DFT results

Formula, Symmetry, Case, Theory, Calculated band gap [eV], experimental value
Mg2ZnS2Te, "Cmc21, orthorhombic", -, HSE06, 3.47, -
Mg4Sn3GeP8, P1, -, TPSSh, 2.09, -
cubic ruthenium ditelluride, -, -, HSE06, 0.74, "band gap 0.39 eV (single crystal, optical absorption)"
Tl2VSCl5, "I4mm, tetragonal", (001)-plane biaxial strain: +2%, HSE12, 2.47, -
AcCdIO6, "P312, trigonal", -, HSE06, 3.88, -
rubidium yttrium indium iodide RbYIn2I6, "R3, rhombohedral", -, evGW0@r2SCAN, 4.54, -
palladium bismuth fluoride PdBi2F12, "P-1, triclinic", -, r2SCAN+rVV10, 0.00, -
Sr2GeN2F2, "P-3m1, trigonal", -, DD-r2SCANH, 4.37, -
barium strontium indium oxide BaSr2In6O12, "P-6, hexagonal", -, HSE06, 3.51, -
KCdCl3, Pnma, -, HSE06+D3, 5.11, -
ScReNi4, F-43m, -, HSE06, 0.00, -
wurtzite gallium(III) arsenide, -, -, HSE06, 1.35, GaAs (F-43m): band gap 1.35 eV (direct)
Ca4PtAu intermetallic, "P4/mmm, tetragonal", "(101) slab, 8.1 Å thick film", HSE06, 0.00, -
TlBr2Cl, "Pnna, orthorhombic", -, HSE06, 2.20, -
C8H10N4O4S, "P-1, triclinic", -, HSE06, 2.43, -
ZnCN2 (zinc cyanamide), "I-42d, tetragonal", -, r2SCAN, 3.86, band gap 4.32 eV (indirect gap)
lanthanum magnesium chromium oxide La2MgCrO6, "C2/m, monoclinic", -, HSE06, 2.35, -
Hf2NbIr, P4/mmm, -, r2SCAN, 0.00, -
TiRuPtZn intermetallic, "F-43m, cubic", -, HSE06, 0.00, -
rock-salt YbSe, Fm-3m, -, r2SCAN+D4, 0.00, band gap 1.35 eV (lower end of a quoted experimental range)
Cd4Ge2O7(O3), "Imm2, orthorhombic", -, HSE06, 2.48, -
Cu4ZrS4, I-42m, -, PBE0-1/3, 4.14, -
hexagonal lithium zinc antimonide, "P63mc, hexagonal", -, HSE06, 1.03, -
AgBC4N4, P-43m, -, HSE06, 5.99, -
MoCr2Pt9 intermetallic, "P4/mmm, tetragonal", -, r2SCAN, 0.00, -
calcium thallium nitride Ca2TlN, "Cmcm, orthorhombic", -, r2SCAN, 0.00, -
AlSiCN, "P3m1, trigonal", "-2.4% [11-20] uniaxial strain, lateral dimensions fixed", PBEsol, 2.99, -
silver palladium fluoride AgPdF4, "I4/mcm, tetragonal", -, HSE06, 0.85, -
manganese zirconium chloride MnZr6Cl15, "Im-3m, cubic", -, HSE06, 0.52, -
SrCaMg2Sn2, P-3m1, -, HSE06, 0.00, -
Sr2CuPdAl6 intermetallic, "Amm2, orthorhombic", -, PBEsol, 0.00, -
Ag2CdSnTeS2Se, "Cm, monoclinic", [010] axis strained uniaxially by +1.2%, LDA, 0.00, -